Silver
Electron affinity: 1.30 eV

Oxygen
Electron affinity: 1.46 eV